Computed values

## Eu4PdCuZn2 [P-6m2]
rVV10 results
elastic tensor component C33: 26.15 GPa
elastic tensor component C44: 12.70 GPa
maximum site-projected spin moment: 6.917 Bohr magnetons
Hill-averaged Poisson ratio: 0.315
polycrystalline longitudinal sound velocity: 2.539 km/s
transverse wave speed cT in a polycrystalline solid: 1.321 km/s

## Sc4AuZn3 [P4/mmm]
PBEsol results
elastic tensor component C33: 128.6 GPa
elastic tensor component C44: 69.94 GPa
Hill-averaged Poisson ratio: 0.271
polycrystalline longitudinal sound velocity: 4.912 km/s
transverse wave speed cT in a polycrystalline solid: 2.754 km/s
Debye characteristic temperature from elastic data: 347.1 K

## V₅Ru [P4/mmm]
PBEsol results
elastic tensor component C33: 354.1 GPa
elastic tensor component C44: 70.39 GPa
Hill-averaged Poisson ratio: 0.337
polycrystalline longitudinal sound velocity: 6.640 km/s
transverse wave speed cT in a polycrystalline solid: 3.290 km/s
Debye characteristic temperature from elastic data: 467.6 K

## Pt₂MgGa [P4/mmm]
r2SCAN results
elastic tensor component C33: 213.6 GPa
elastic tensor component C44: 72.54 GPa
Hill-averaged Poisson ratio: 0.337
polycrystalline longitudinal sound velocity: 4.234 km/s
transverse wave speed cT in a polycrystalline solid: 2.098 km/s
Debye characteristic temperature from elastic data: 283.4 K

## TaNbSi₂P₂ [P4mm]
PBEsol results
elastic tensor component C33: 418.6 GPa
elastic tensor component C44: 53.87 GPa
ħω_p (directional average): 2.591 eV
bare in-plane plasma frequency ωp,ab: 2.474 eV
ωp ∥ c: 2.812 eV
ρ0λ averaged over transport directions: 33.23 10⁻¹⁶ Ω m²

## scheelite zirconium orthogermanate
r2SCAN0 results
elastic tensor component C33: 349 GPa
elastic tensor component C44: 89.3 GPa
elastic tensor component C66: 120 GPa

## B1 rubidium fluoride
PBEsol results
elastic tensor component C33: 59.9 GPa
elastic tensor component C44: 10.5 GPa
elastic tensor component C66: 10.5 GPa
lab value: C44 9.52 GPa (NaCl structure, single crystal, adiabatic, extrapolated to 0 K)

## NaCrSi2O6 [C2/c]
revTPSS results
elastic tensor component C33: 271 GPa
elastic tensor component C44: 65.6 GPa
elastic tensor component C66: 96.3 GPa

## MgLaNi2Sb2 [P-3m1]
HSE06 results
elastic tensor component C33: 133.7 GPa
elastic tensor component C44: 42.19 GPa
Hill-averaged Poisson ratio: 0.298
polycrystalline longitudinal sound velocity: 4.570 km/s
transverse wave speed cT in a polycrystalline solid: 2.452 km/s
Debye characteristic temperature from elastic data: 300.2 K

## HfGeO₄ (hafnium germanate) [I4₁/amd]
LDA results
elastic tensor component C33: 486.1 GPa
elastic tensor component C44: 94.41 GPa
highest Γ-point phonon frequency of the simulation cell: 916.6 1/cm
Hill-averaged Poisson ratio: 0.319
polycrystalline longitudinal sound velocity: 6.770 km/s
transverse wave speed cT in a polycrystalline solid: 3.488 km/s

## PtPbPO₆ [P312]
PBEsol results
elastic tensor component C33: 57.41 GPa
elastic tensor component C44: 45.28 GPa
Hill-averaged Poisson ratio: 0.262
polycrystalline longitudinal sound velocity: 4.324 km/s
transverse wave speed cT in a polycrystalline solid: 2.456 km/s
Debye characteristic temperature from elastic data: 350.6 K

## NbNiAs [P6̄2m]
LDA results
elastic tensor component C33: 268.8 GPa
elastic tensor component C44: 100.7 GPa
Hill-averaged Poisson ratio: 0.339
polycrystalline longitudinal sound velocity: 5.921 km/s
transverse wave speed cT in a polycrystalline solid: 2.920 km/s
Debye characteristic temperature from elastic data: 408.8 K

## NaAlS₂ [P3̄m1]
PBEsol results
elastic tensor component C33: 116.7 GPa
elastic tensor component C44: 28.48 GPa
Hill-averaged Poisson ratio: 0.242
polycrystalline longitudinal sound velocity: 6.580 km/s
transverse wave speed cT in a polycrystalline solid: 3.841 km/s
Debye characteristic temperature from elastic data: 485.4 K

## scheelite-type lead(II) tungstate
PBEsol results
elastic tensor component C33: 95.4 GPa
elastic tensor component C44: 23.6 GPa
elastic tensor component C66: 40.6 GPa

## Mg₂LiNi [P4/mmm]
PBEsol results
elastic tensor component C33: 71.61 GPa
elastic tensor component C44: 45.66 GPa
ħω_p (directional average): 5.671 eV
bare in-plane plasma frequency ωp,ab: 6.008 eV
ωp ∥ c: 4.929 eV
ρ0λ averaged over transport directions: 9.664 10⁻¹⁶ Ω m²

## Pb₄CGe₃ [P3m1]
r2SCAN results
elastic tensor component C33: 64.42 GPa
elastic tensor component C44: 7.08 GPa
Hill-averaged Poisson ratio: 0.339
polycrystalline longitudinal sound velocity: 2.619 km/s
transverse wave speed cT in a polycrystalline solid: 1.294 km/s
Debye characteristic temperature from elastic data: 143.1 K

## cubic potassium tantalum oxide
HSE06+D3 results
elastic tensor component C33: 497 GPa
elastic tensor component C44: 111 GPa
elastic tensor component C66: 111 GPa
lab value: C44 107.1 GPa

## Ti₂TaSi₂ [P4/mbm]
PBEsol results
elastic tensor component C33: 244.0 GPa
elastic tensor component C44: 132.9 GPa
Hill-averaged Poisson ratio: 0.222
polycrystalline longitudinal sound velocity: 6.764 km/s
transverse wave speed cT in a polycrystalline solid: 4.046 km/s
Debye characteristic temperature from elastic data: 541.2 K

## alpha-trimanganese tetroxide
r2SCAN+U results
elastic tensor component C33: 169 GPa
elastic tensor component C44: 53.8 GPa
elastic tensor component C66: 25.3 GPa

## Sc₃Ag₂ [I4/mmm]
r2SCAN results
elastic tensor component C33: 76.72 GPa
elastic tensor component C44: 46.86 GPa
Hill-averaged Poisson ratio: 0.388
polycrystalline longitudinal sound velocity: 4.183 km/s
transverse wave speed cT in a polycrystalline solid: 1.791 km/s
Debye characteristic temperature from elastic data: 218.0 K

## alpha-lithia
r2SCAN results
elastic tensor component C33: 217 GPa
elastic tensor component C44: 61.5 GPa
elastic tensor component C66: 61.5 GPa
lab value: C44 59 GPa (300 K, inelastic neutron scattering)

## Ti6CuSn2 [P-62m]
PBEsol results
elastic tensor component C33: 134.2 GPa
elastic tensor component C44: 81.96 GPa
Hill-averaged Poisson ratio: 0.309
polycrystalline longitudinal sound velocity: 5.605 km/s
transverse wave speed cT in a polycrystalline solid: 2.946 km/s
Debye characteristic temperature from elastic data: 379.3 K

## RaP₂O₆ [P3̄1m]
PBEsol results
elastic tensor component C33: 236.8 GPa
elastic tensor component C44: 47.52 GPa
Hill-averaged Poisson ratio: 0.273
polycrystalline longitudinal sound velocity: 6.479 km/s
transverse wave speed cT in a polycrystalline solid: 3.622 km/s
Debye characteristic temperature from elastic data: 522.2 K

## Li₃NbO₈ [I4̄2m]
HSE06 results
elastic tensor component C33: 66.56 GPa
elastic tensor component C44: 17.34 GPa
Hill-averaged Poisson ratio: 0.264
polycrystalline longitudinal sound velocity: 5.492 km/s
transverse wave speed cT in a polycrystalline solid: 3.109 km/s
Debye characteristic temperature from elastic data: 467.0 K